{"formula": "KTbGeS4", "sg": "P21", "xc": "r²SCAN+rVV10", "S 3p orbital occupancy per atom": 4.7, "occupied S 3p band center relative to the valence band maximum [eV]": -1.81}
{"formula": "Ba2Tl2O5", "sg": "Ima2, no. 46", "case": "biaxial ε∥ = +1.2%, (001) plane", "xc": "DFT (PBEsol)", "wavenumber of the lowest-lying optical phonon at the Brillouin zone centre (negative if imaginary) [cm-1]": -231.0}
{"formula": "rock-salt CaTe", "sg": "Fm-3m", "case": "electrons", "xc": "HSE06 + SOC", "maximum PF/τ at 300 K [×10¹⁰ W/(m K² s)]": 10, "maximum PF/τ at 600 K [×10¹⁰ W/(m K² s)]": 28, "maximum PF/τ at 900 K [×10¹⁰ W/(m K² s)]": 50}
{"formula": "SrPbTi2O6", "sg": "I4mm", "xc": "r²SCAN+rVV10", "net magnetic moment μ [Bohr magnetons per atom]": 0.0}
{"formula": "FeV2S4", "sg": "C2/m, no. 12", "xc": "r2SCAN meta-GGA", "average Fe Bader charge [e]": 1.19, "average V Bader charge [e]": 1.47, "average S Bader charge [e]": -1.03}
{"formula": "Hf3VFe4", "sg": "P4/mmm", "xc": "N12", "calculated energy gap [eV]": 0.0}
{"formula": "MgZn3S4", "sg": "I-42m, no. 121", "case": "substitutional aluminum impurity at the zinc site (Al_Zn), 2b position, fractional coordinates 0, 0, 0.5", "xc": "r²SCAN with HSE06 band edges", "(0/+1) level relative to the valence band maximum [eV]": 3.57, "(0/+1) level's depth below the conduction band minimum [eV]": 0.05}
{"formula": "Fe2RuGe", "sg": "F-43m, no. 216", "xc": "r2SCAN meta-GGA", "D(EF) [per eV per atom]": 0.57}
{"formula": "Y4AlTe3", "sg": "Cmmm", "xc": "r²SCAN+rVV10", "CIELAB lightness L*": 63, "redness (a*)": 1, "colour coordinate b*": 5, "CIELAB chroma C*": 5}
{"formula": "chalcopyrite silver gallium disulfide", "sg": "I-42d, no. 122", "case": "biaxial ε∥ = -1.6%, (100) plane", "xc": "SG4", "harmonic average of the effective mass of holes over crystal directions [m0]": 0.416}
{"formula": "δ-NbN (100) grown on LaZn5 (11-21)", "xc": "r²SCAN+rVV10", "work of separation per unit area [J/m²]": 1.69, "smallest cross-interface atomic separation [Å]": 2.11, "contact potential difference Φ(film) − Φ(substrate) [eV]": -0.76}
{"formula": "La2NiBi4", "sg": "P-4m2, no. 115", "xc": "r²SCAN+rVV10", "unscreened intraband plasma energy [eV]": 3.79, "lowest unscreened intraband plasma energy over electric-field directions [eV]": 1.33, "lowest bulk plasmon energy [eV]": 13.36, "absorptance averaged over the solar spectrum in the opaque limit [%]": 43, "T_lum (film thickness 10 nm) [%]": 43, "width of the energy range where the principal components of Re ε differ in sign [eV]": 0.18}
{"formula": "tungstia (WO3)", "sg": "P2_1/c, no. 14", "case": "vacant tungsten site (Va_W)", "xc": "r²SCAN with HSE06 band edges", "unpaired-spin count for q = +2": 0.00, "unpaired-spin count for q = +1": 1, "unpaired-spin count for q = 0": 0.00, "unpaired-spin count for q = -2": 2, "unpaired-spin count for q = -6": 0.00}
{"formula": "V3SI3Br4", "sg": "Cm, no. 8", "xc": "r²SCAN+U+rVV10", "E_above_hull [meV per atom]": 55, "ρ [g/cm3]": 4.71, "formation energy with SOC [eV per atom]": -0.820}
{"formula": "murdochite-type Ni6MnO8", "sg": "Fm-3m", "xc": "r²SCAN+U", "Vzz at the Ni nucleus [×10²¹ V/m²]": -0.71, "(Vxx − Vyy)/Vzz at the Ni site": 0.53, "Ni NQCC (absolute value) [MHz]": 2.78, "position of the highest-frequency peak in the nickel NQR spectrum [MHz]": 1.46, "Vzz at the Mn nucleus [×10²¹ V/m²]": 0.076, "(Vxx − Vyy)/Vzz at the Mn site": 0.00}
{"formula": "Rh (111) grown on V3S (110)", "xc": "r²SCAN+rVV10", "work of separation per unit area [J/m²]": 4.62, "smallest cross-interface atomic separation [Å]": 2.46, "contact potential difference Φ(film) − Φ(substrate) [eV]": 1.69}
{"formula": "HfZr2As2", "sg": "P4/mbm, no. 127", "xc": "r2SCAN meta-GGA", "D(EF) [per eV per atom]": 0.37}
{"formula": "Na6U2Mo4O21", "sg": "P-1, no. 2", "xc": "r2SCAN meta-GGA", "ρ [g/cm3]": 4.75, "decomposition energy ΔEd (compound minus competing phases) [meV per atom]": -7, "E_coh [eV per atom]": 5.50}
{"formula": "Ca6Ag2Ga", "sg": "Fmmm, no. 69", "xc": "r2SCAN meta-GGA", "unscreened intraband plasma energy [eV]": 3.04, "lowest unscreened intraband plasma energy over electric-field directions [eV]": 2.37, "lowest bulk plasmon energy [eV]": 3.53, "width of the transparent window on the high-energy side of the plasmon [eV]": 0.00, "localised surface plasmon Q factor (−ε1/ε2) for 633 nm light": 1.9, "absorptance averaged over the solar spectrum in the opaque limit [%]": 29}
{"formula": "F-43m SiGe(110) on Amm2 BaTiO3(010)", "xc": "r²SCAN+rVV10 with HSE06 band edges", "valence band lineup (film measured from the substrate) [eV]": 3.32, "conduction band lineup (film measured from the substrate) [eV]": 0.82}
{"formula": "C6H4ClNO2", "sg": "P1", "xc": "DFT-LDA", "volume per atom [Å^3/atom]": 10, "experiment": "volume = 11.08 Å³/atom (90 K, diffraction)"}
{"formula": "ZrSi", "sg": "Immm", "xc": "r2SCAN meta-GGA", "ρ [g/cm3]": 5.52, "decomposition energy ΔEd (compound minus competing phases) [meV per atom]": 47, "E_coh [eV per atom]": 6.11, "density of states at the Fermi level [per eV per atom]": 0.28, "experiment": "ZrSi (B27 orthorhombic, Pnma): density = 5.56 g/cm³"}
{"formula": "U(BH4)3", "sg": "Fm-3c, no. 226", "xc": "r²SCAN shifted to the HSE06 gap", "direct contribution to the absorption coefficient at 589 nm [per μm]": 0.00, "maximum theoretical PV efficiency for a 0.5-micrometer-thick absorber (direct absorption only) [%]": 14.1}
{"formula": "Zr3InN", "sg": "P4/mbm, no. 127", "xc": "r2SCAN meta-GGA", "intraband plasma frequency [eV]": 2.24, "√⟨v_F²⟩ [×10⁵ m/s]": 2.83, "product of resistivity and mean free path [×10⁻¹⁶ Ω m²]": 29.8, "ωp,min [eV]": 2.15, "ωp,max [eV]": 2.41, "resistivity scaling figure of merit ρλ for the best axis [×10⁻¹⁶ Ω m²]": 28.3}